Calculations on lithium yttrium chloride (LiYCl4) (I41/a, #88) with HSE06 yield a calculated band gap of 6.0 eV.
Calculations on potassium iron oxide (KFeO2) (I-42d, #122) with r2SCAN+rVV10 yield a calculated band gap of 2.4 eV.
With HSEsol, we obtain for Cs2LiBi intermetallic (Cmcm, #63) a calculated band gap of 1.1 eV.
Calculations on As2 Re1 Rh1 Te2 (P21, #4) with HSE06 yield a calculated band gap of 0.8 eV.
Calculations on TaV2N3 (P-6m2) with PBE yield a calculated band gap of 0.0 eV.
Calculations on Tl2TiF6 (P-3m1) with HSE06 yield a calculated band gap of 5.7 eV.
Calculations on F2 I1 Na1 O2 (Cmcm, #63) with HSE06 yield a calculated band gap of 6.0 eV.
Calculations on magnesium iridium beryllium boride (Mg2Ir5BeB2) (P4/mbm, #127) with r2SCAN yield a calculated band gap of 0.0 eV.
Calculations on Al1 Ga2 N1 P2 (Imm2, #44) with RPBE yield a calculated band gap of 0.5 eV.
Calculations on magnesium nickel zinc silicide (MgNiZnSi) (P63mc, #186) with r2SCAN yield a calculated band gap of 0.0 eV.
With GW (G0W0@PBE), we obtain for scandium gallium nitride (Sc2GaN3) (P-3m1, #164) a calculated band gap of 1.7 eV.
Calculations on rutile MgF2 (lattice fixed to that of CoF2) with HSE06 yield a calculated band gap of 9.1 eV. Measurements on unstrained MgF2 (P42/mnm) find a band gap of 12.4 eV (reflectance).